First-principles data

When SrCr2Sb2 [P-3m1] is calculated with PET-OMat-S (machine-learned potential), the bulk modulus is 44 GPa.

We ran SevenNet-l3i5 (machine-learned potential) on Mg₆S₂SeTe₃ [P3m1] and found that its bulk modulus is 40 GPa.

We ran DFT-r2SCAN on CaCuAl [Pbcm] and found that its bulk modulus is 61 GPa.

We ran r2SCAN+U on Sr₂BiCrO₆ [C2/m] and found that its bulk modulus is 150 GPa.

When KScHBP₂O₉ [P-1] is calculated with DFT-r2SCAN, the bulk modulus is 58 GPa.

When ordered ZnBr₁.₅Cl₀.₅ [Pmm2] is calculated with r2SCAN+rVV10, the bulk modulus is 20 GPa.

When Sr₂CdO₂I₂ [C2/m] is calculated with DFT-PBEsol, the bulk modulus is 36 GPa.

We ran DFT-r2SCAN on LuScB₂O₆ [R-3] and found that its bulk modulus is 167 GPa.

When ordered Zr₀.₅Ti₀.₅NiSn [Pm] is calculated with DFT-r2SCAN, the bulk modulus is 134 GPa.

We ran DFT-r2SCAN on double perovskite Sr₂TmSbO₆ and found that its bulk modulus is 152 GPa.

When MgZr₂Cu₆ [P6/mmm] is calculated with DFT-r2SCAN, the bulk modulus is 111 GPa.

When SrTe₂F₁₀ [C2/c] is calculated with r2SCAN+rVV10, the bulk modulus is 38 GPa.

When BaCuScSeS₂ [Cmcm] is calculated with DFT-r2SCAN, the bulk modulus is 58 GPa.

When Bi2S3 [C2/m] is calculated with r2SCAN+rVV10, the bulk modulus is 53 GPa. When Bi2S3 (Pnma) is measured, the bulk modulus is 36.6 GPa.

When Ba3Pd2Ge4 [C2/m] is calculated with DFT-r2SCAN, the bulk modulus is 54 GPa.

We ran r2SCAN+D4, Reuss's bound, as under hydrostatic pressure on K₂Ca(CO₃)₂ [R-3m] and found that its bulk modulus is 50 GPa. When K2Ca(CO3)2 (R-3m) is measured, the bulk modulus is 48.8 GPa (single crystal, 298 K, single-crystal synchrotron XRD in helium to 6 GPa).

When MgZrBi [P4/nmm] is calculated with r2SCAN+rVV10, the bulk modulus is 72 GPa.

We ran PET-OMAD-S (machine-learned potential) on PtAlGe [F-43m] and found that its bulk modulus is 124 GPa.

We ran DFT-r2SCAN on Ti₂MoCu [P4/mmm] and found that its bulk modulus is 152 GPa.

We ran r2SCAN+rVV10 on GeP2S6 [R3] and found that its bulk modulus is 28 GPa.

When CaAg₄As₂ [R-3m] is calculated with DFT-r2SCAN, the bulk modulus is 69 GPa.

When 15R-ZnS is calculated with r2SCAN+rVV10, the bulk modulus is 81 GPa. When ZnS (phase not stated) is measured, the bulk modulus is 80.41 GPa (273 K).

We ran MACE-MPA-0 (machine-learned potential) on FePt2Mn6 [C2/m] (remark: not the ground state) and found that its bulk modulus is 114 GPa.

When CaCuGaAl₂ [I4mm] is calculated with DFT-HSE06, the bulk modulus is 71 GPa.